W2Ir3B5 (P-6m2), slab: large by r2SCAN (remark: −0.93 eV on another face) => adsorption energy of H by r2SCAN -1.228 eV
Pt3Ba4Ge (Pmm2, #25) by r2SCAN => resistivity times mean free path along worst axis 115 ×10⁻¹⁶ Ω m²
Al4CO4 (Cmc21, #36), biaxial ε_∥ = +0.5%, (001) plane by r2SCAN => calculated band gap 4.33 eV
Nb2CaO6 (C2/m, #12) by SCAN => calculated band gap 4.15 eV
InSc3O (Pm-3m, #221) by r2SCAN => bulk modulus 106 GPa
HfMgLa2O6 (P21/c, #14) by HSE06 => calculated least direct gap 6.19 eV, density 7.29 g/cm³, energy above competing phases 14 meV/atom
Sb(0001)–ML PdS2 interface by r²SCAN+rVV10 with HSE06 band edges (remark: this method failed a lab check: a barrier's change between two contacts, against spectra) => electron barrier 0.473 eV, hole barrier 1.76 eV
ZrCdCl6 (P-31m, #162) by r²SCAN + spin-orbit coupling => valence spin splitting 0.00 meV, valence spin splitting coefficient α 0.00 eV Å, conduction spin splitting 0.00 meV, conduction spin splitting coefficient α 0.00 eV Å
Hf2PdCu (P4/mmm) by r2SCAN => absorption of a small sphere in water (400 to 700 nm) 27 μm²/μm³, absorption of a small sphere in water (700 to 1350 nm) 4.8 μm²/μm³
CdTbCsSe3 (Cmcm, #63) by r²SCANh => formation energy -1.66 eV/atom
Al2Pt3Mn (Imma, #74) by r2SCAN => mean Bader charge (Mn) 0.91 e, mean Bader charge (Pt) -1.73 e, mean Bader charge (Al) 2.14 e
Au4Nb (I4/m, #87) by PBEsol+DMFT => largest lasting moment of a d shell in the paramagnet 0.473 μB, largest instantaneous moment of a d shell 1.846 μB, mass enhancement of the quasiparticles 1.244
GaFe5(001) surface (Cmmm, #65), top layer half a plane of Fe, then Fe2Ga by r2SCAN => surface energy 2.34 J/m2
InGaO3(10-12) covered by InSb(110) by r²SCAN+rVV10 => work of separation 0.81 J/m², shortest distance across 2.09 Å
GaInAu2Sr (P4/nmm, #129) by r2SCAN => unscreened plasma energy of free electrons 5.07 eV, least unscreened plasma energy over polarisations 3.33 eV, lowest plasmon 11.05 eV, plasmonic quality −ε1/ε2 at 633 nm 0.98, sunlight absorbed by an opaque piece 29 %, daylight through a 10 nm film 30 %
Hf6C5N (C2/m) by r2SCAN => nearest neighbours (Hf–C) 2.30 Å, nearest neighbours (Hf–N) 2.32 Å
PtNi (Pmc21, #26) by r2SCAN => electrons per atom (filled shells, Ni 3d) 8.7, band centre from the Fermi level (filled shells, Ni 3d) -2.17 eV, electrons per atom (filled shells, Pt 5d) 9.0, band centre from the Fermi level (filled shells, Pt 5d) -3.66 eV
ZnIr2Ca3 (R-3c, #167) by r2SCAN => resistivity times mean free path along worst axis 51.3 ×10⁻¹⁶ Ω m²
Ba2MgPtAu (P4/nmm) by r2SCAN => interband ε2 (3 eV) 5.7, interband ε2 (5 eV) 4.5
ZnTe by LDA => volume 27.3 Å³/atom [experiment: volume = 28.22 Å³/atom (diffraction)]
amorphous Si52Al48 oxynitride with 18% N by r²SCAN with HSE06's shift (remark: a learned potential made the glass) => calculated Tauc gap 5.655 eV, refractive index at 633 nm 1.669
C14H11N5 (P-1, #2) by r²SCAN+rVV10 => electron mass (at 23° from b) 4.2 m_e, electron mass (at 24° from [10−1]) 13 m_e, electron mass (at 17° from [101]) 19 m_e
CaB6O10 (P21/c, #14) by r2SCAN => field gradient Vzz (Ca) -4.39 ×10²¹ V/m², field gradient's asymmetry (Ca) 0.76, quadrupole coupling size (Ca) 4.33 MHz, highest NQR line (Ca) 0.871 MHz
Sc3TaN4 (Cmmm) by r2SCAN => resistivity times mean free path along worst axis 14.2 ×10⁻¹⁶ Ω m²